Computed values

Rb2Al2As2O (C2/m) | r²SCAN | ΔEf: -1.32 eV atom⁻¹
As2OS2 (C2/m) | rev-vdW-DF2 | ΔEf: -0.53 eV atom⁻¹
VFePt2 (P4/mmm) | rMS-RPBEl (remark: doubtful: it includes the strain energy of another functional's geometry) | ΔEf: -0.56 eV atom⁻¹
CsRbAu2F8 (Imm2) | r2SCAN+D3(BJ)-ATM | ΔEf: -1.97 eV atom⁻¹
BaZn2AlGa4 (Immm) | GGA-PBEsol | ΔEf: -0.24 eV atom⁻¹
Ti4Pt5Pd (P4/mmm) | r2SCAN+SOC | ΔEf: -0.82 eV atom⁻¹
cubic perovskite SrFeO3 (Pm-3m) | r²SCAN | ΔEf: -2.28 eV atom⁻¹
Pd3TeS3Se2 (Cm) | GGA-PBEsol | ΔEf: -0.31 eV atom⁻¹
Sc4Mg5Co2 (P2/m) | r²SCAN | ΔEf: -0.09 eV atom⁻¹
Cr5Mn6Al (Cmmm) | r²SCAN | ΔEf: -0.04 eV atom⁻¹
C5HN9O4 (P21/c) | r2SCAN+rVV10 | ΔEf: 0.19 eV atom⁻¹
IrPTe (P21/c) | vdW-DF2 (remark: doubtful: it includes the strain energy of another functional's geometry) | ΔEf: -0.20 eV atom⁻¹
K2Na2SiO4 (C2/m) | r²SCAN | ΔEf: -1.70 eV atom⁻¹
PbSnMgTe3 (Imm2) | HSE | ΔEf: -0.54 eV atom⁻¹
Ge5Te6 (R-3m) | HSE | ΔEf: -0.03 eV atom⁻¹
Y8Ni (P-62m) | r²SCAN | ΔEf: -0.06 eV atom⁻¹
Na2HgSiSe4 (I-42m) | MACE-MPA-0 (machine-learned potential) | ΔEf: -0.66 eV atom⁻¹
La3Co7B2 (C2/m) | r²SCAN | ΔEf: -0.09 eV atom⁻¹
Ca2Cu2Te3 (C2/m) | r²SCAN | ΔEf: -1.09 eV atom⁻¹
CdHgZn2Se4 (P3m1) | HSE | ΔEf: -0.68 eV atom⁻¹
C7H4I2O (P21) | rVV10 | ΔEf: -0.15 eV atom⁻¹
Mg2CdZn2Te5 (I-4m2) | PET-OMAD-S (machine-learned potential) | ΔEf: -0.56 eV atom⁻¹
URu2Si2 (I4/mmm) | r2SCAN, corrected for spin-orbit coupling | ΔEf: -0.84 eV atom⁻¹
TaW4Mo3 (Pmmm) | r²SCAN | ΔEf: -0.05 eV atom⁻¹
PtNi5Al6 (Cmmm) | GGA-PBEsol | ΔEf: -0.72 eV atom⁻¹
C12H10ClN3O4 (P-1) | r2SCAN+rVV10 | ΔEf: -0.21 eV atom⁻¹
Co2RhAl (P4/mmm) | GGA-PBEsol | ΔEf: -0.27 eV atom⁻¹
GaV3O8 (Cm) | PBE0 | ΔEf: -2.40 eV atom⁻¹
Cs5AuI4 (I4/mmm) | GGA-PBEsol | ΔEf: -1.38 eV atom⁻¹
rhombohedral LiNbO3 (R3c) | MS2 | ΔEf: -2.59 eV atom⁻¹; vs measured: formation enthalpy = -1342 kJ/mol (rhombohedral, powder, 298 K, oxide melt solution calorimetry with thermochemical cycle)
MgAs2P2 (P21/c) | TPSS | ΔEf: -0.28 eV atom⁻¹
Sc3PTe2 (C2/c) | GGA-PBEsol | ΔEf: -1.33 eV atom⁻¹